At the DFT-r2SCAN level, BiP<sub>7</sub> (space group P2<sub>1</sub>3) shows a volume of 29.2 Å³ per atom.

According to r2SCAN+rVV10, C<sub>5</sub>H<sub>5</sub>CuIN<sub>3</sub>O<sub>2</sub> (space group P2<sub>1</sub>/c) has a volume of 11.4 Å³ per atom. Experimentally, it has a volume of 12.76 Å³/atom (296 K, diffraction).

According to DFT (LDA), Al<sub>3</sub>Mo<sub>2</sub> (space group I4/mmm) has a volume of 14.8 Å³ per atom.

At the DFT-r2SCAN level, ZnRb<sub>5</sub>GeBr<sub>3</sub> (space group P2<sub>1</sub>/m) shows a volume of 39.6 Å³ per atom.

According to DFT-r2SCAN, USeF (space group P-6m2) has a volume of 20.4 Å³ per atom.

At the DFT-r2SCAN level, Li2V6O13 (space group C2/m) shows a volume of 11.0 Å³ per atom. In experiments on Li2V6O13 (C2/m), the volume is 11.09 Å³/atom (293 K, diffraction).

According to vdW-DF2, RhPt<sub>2</sub>Zr<sub>2</sub>Y (space group I4mm) has a volume of 21.0 Å³ per atom.

According to r2SCAN+rVV10, SnBi<sub>4</sub>S<sub>7</sub> (space group P2<sub>1</sub>/m) has a volume of 25.4 Å³ per atom.

At the r2SCAN+rVV10 level, C<sub>20</sub>H<sub>10</sub>Cl<sub>6</sub>O<sub>2</sub> (space group P-1) shows a volume of 12.3 Å³ per atom.

At the DFT-HSE06 level, BiAgRb<sub>2</sub>Cl<sub>6</sub> (space group I4/m) shows a volume of 30.9 Å³ per atom.

At the DFT-r2SCAN level, LiAlS2 (space group Pna21) shows a volume of 19.9 Å³ per atom.

At the DFT-PBEsol level, AgCo<sub>4</sub> (space group Immm) shows a volume of 11.8 Å³ per atom.